1. CaWSbO6 in C2/c: r2SCAN+U elastic modulus c44 40.2 GPa, elastic modulus c55 43.1 GPa, elastic modulus c66 70.0 GPa, elastic modulus c15 -16.2 GPa, elastic modulus c25 12.0 GPa, elastic modulus c35 1.7 GPa
2. La4Au3Sb8 in P-4m2: r2SCAN+rVV10 average Bader volume per La atom 22.6 Å³, average Bader volume per Au atom 23.3 Å³, average Bader volume per Sb atom 31.2 Å³
3. C18H20MnN4O8 in P-1: r2SCAN+rVV10 (remark: without LO-TO splitting) maximum zone-center phonon frequency (no LO-TO splitting) 3407 cm⁻¹
4. Hf8FeZn2 in C2/m: r2SCAN plasma energy ħω_p 2.17 eV, rms electron group velocity at E_F 2.43 ×10⁵ m/s, bulk resistivity × electron mean free path 27.4 ×10⁻¹⁶ Ω m², lowest plasma frequency ω_p 1.87 eV, max. plasma freq. 2.47 eV, electrical resistivity times electron mean free path (ρ·λ) for transport along the best axis 22.6 ×10⁻¹⁶ Ω m²
5. CsK2InBr4 in P2/m: r2SCAN+rVV10 m_h at 7° to the (001) plane normal 1.6 m₀, m_h* along b 6.2 m₀, hole effective mass m_h* at 7° from [100] 10 m₀
6. amorphous Ti75Si13W12 oxide: r2SCAN+rVV10 (remark: a learned potential made the glass) gravimetric density 4.037 g/cc, modulus of elasticity 85.878 GPa, mean cation coordination number 5.151, mean bond length ⟨d⟩ 1.887 Å, E_form -3.068 eV/atom
7. ZrAg4Zn5 in P4/mmm: r2SCAN hyperbolic spectral bandwidth Δ(ħω) 0.00 eV, average interband ε₂ between 800 and 2500 nm 46
8. CuPSe3 in C2/m: r2SCAN+rVV10 shifted to the HSE06 gap RI (long-wavelength limit) 4.17, electronic contribution to the dielectric constant 17.4, birefringence in the long-wavelength limit 2.330, birefringence Δn at 589 nm 1.485, threshold energy for direct absorption of 1 per micrometer 1.02 eV
9. LiBeP in P4/nmm: r2SCAN electron Fröhlich parameter α_e 0.638, conduction-band polaron binding energy 34 meV, e⁻ polaron eff. mass 0.38 m₀, Fröhlich coupling constant α for holes 0.791, hole polaron stabilization energy 43 meV, polaron-renormalized hole effective mass 0.48 m₀
10. NaCuPdF6 in P42nm: r2SCAN+U net spin moment 0.00 μB/atom
11. BaCa(CO3)2 (barium calcium carbonate) in P321: an estimate of Ce³⁺'s light (PBEsol ΔSCF and a learned potential's force constants, scaled to measurement) estimated Ce³⁺ 5d→4f emission energy 3.19 eV
12. KCoZrS3 in P21/m: r2SCAN (remark: With all its spins parallel, the crystal lies 32 meV per spin above this order in r2SCAN, which is far less than in the model. So its spins don't follow the model, and none of these values can be relied on) Curie–Weiss temperature -337 K
13. In2SiSe in I-42d: HSE06 net spin moment 0.00 μB/atom
14. Cu2InAlSeS3(10-1) surface in P1, S termination above Al, from the bulk band edges: r2SCAN CBM depth below vacuum 4.59 eV
15. Sm2Fe17H3 in R-3m: r2SCAN EFG V_zz (H) 0.44 ×10²¹ V/m², electric field gradient asymmetry η at the hydrogen nucleus 0.37, H quadrupolar coupling magnitude 0.031 MHz, maximum hydrogen nuclear quadrupole resonance (NQR) frequency 0.026 MHz
16. LiMgCl3 in C2/m: HSE06 theoretical direct gap E_g^dir 7.03 eV, theoretical E_g^SOC 7.00 eV
17. Fe5Ni4 in I4/mmm: r2SCAN C_abs/V of a small sphere in water (400–700 nm) 13 μm²/μm³, C_abs/V of a small sphere in water (700–1350 nm) 4.5 μm²/μm³
18. In6NP2As3 in P3m1, +2% (0001) biaxial strain: r2SCAN (remark: without LO-TO splitting) maximum zone-center phonon frequency (no LO-TO splitting) 500 cm⁻¹
19. GaAs/InxAl1−xP (x = 0.3125) interface (substrate: Al0.6875Ga0.3125As(001)): HSE06+SOC CBM of In0.3125Al0.6875P relative to GaAs 0.00562 eV, VBM of GaAs relative to In0.3125Al0.6875P 0.781 eV, theoretical energy gap of GaAs 1.28 eV, theoretical energy gap of In0.3125Al0.6875P 2.07 eV
20. Mg2Pd4Sn3 in C2/m: r2SCAN reflectivity (450 nm) 44 %, reflectivity (550 nm) 55 %, reflectivity (633 nm) 56 %, reflectivity (650 nm) 56 %
21. SrGd2PtO5 in P4/mbm: r2SCAN formation enthalpy -2.87 eV/atom
22. Na2PdS2 in Cmc21: OFR2 conduction-band effective mass 0.71 m₀
23. zircon-type ZrSiO4, P–Al complex (P(Si)–Al(Si)): PBE0 E_b for (Al(Si)-P(Si))^{+} formed from Al(Si)^{0} + P(Si)^{+} (positive means attraction) 0.05 eV, E_b for (Al(Si)-P(Si))^{0} formed from Al(Si)^{-} + P(Si)^{+} (positive means attraction) 0.26 eV, E_b for (Al(Si)-P(Si))^{2-} formed from Al(Si)^{-} + P(Si)^{-} (positive means attraction) -0.17 eV
24. Mn2RhSi in F-43m: r2SCAN reflectivity (450 nm) 48 %, reflectivity (550 nm) 52 %, reflectivity (633 nm) 49 %, reflectivity (650 nm) 49 %
25. Ca5MgTe6 in C2/m, Mg self-interstitial (Mg(i)): r2SCAN+rVV10 with HSE06 band edges (remark: further charges may be stable) unpaired electron number in the q = +2 state 0.00, unpaired electron number in the q = +1 state 1, unpaired electron number in the q = 0 state 0.00
26. InAsO3 in R3m: r2SCAN (remark: signs depend on the cell's orientation) linear EO (Pockels) coefficient r33 -2.87 pm/V, linear EO (Pockels) coefficient r22 -1.21 pm/V, linear EO (Pockels) coefficient r51 0.04 pm/V, linear EO (Pockels) coefficient r13 -0.02 pm/V
27. CaYP7O20 in C2/c: r2SCAN hole effective mass along the c axis 12 m₀, m_h* along b 37 m₀
28. Ca2ZrO4 in Pbam, temp. 600 K: r2SCAN lattice thermal conductivity κ_L 4.4 W/(m K), phonon thermal conductivity of the isotopically pure crystal 4.4 W/(m K), lattice contribution to the thermal conductivity with 100 nm grains 3.7 W/(m K), lattice thermal diffusivity 1.5 mm²/s, volumetric heat capacity at constant volume 2.95 MJ/(m³ K), heat-capacity-weighted relative anharmonic linewidth (% of phonon frequency) 4.7
29. AcIn(PO4)2 in P-3: r2SCAN conduction-band density-of-states effective mass 0.51 m₀, effective density of states in the conduction band at 300 K 9e+18 per cm³, ΔE to next CB 2.45 eV, effective hole mass 2.3 m₀, density of states effective mass of holes 4.2 m₀, VB effective density of states at 300 K 2.2e+20 per cm³
30. PNO in P32: HSE06 theoretical direct gap E_g,dir 7.484 eV
31. Sc3Ni8Ag in R3m: r2SCAN plasma energy ħω_p 3.25 eV, rms electron group velocity at E_F 2.73 ×10⁵ m/s, bulk resistivity × electron mean free path 13.3 ×10⁻¹⁶ Ω m², lowest plasma frequency ω_p 3.22 eV, max. plasma freq. 3.26 eV, electrical resistivity times electron mean free path (ρ·λ) for transport along the best axis 13.2 ×10⁻¹⁶ Ω m²
32. BaCa2WN4 in Pmn21: r2SCAN max. EO coefficient r_ij 4.09 pm/V, max. electro-optic FOM (n³r) 43.4 pm/V, maximum electro-optic figure of merit n³r/ε (ε along the field) 3.64 pm/V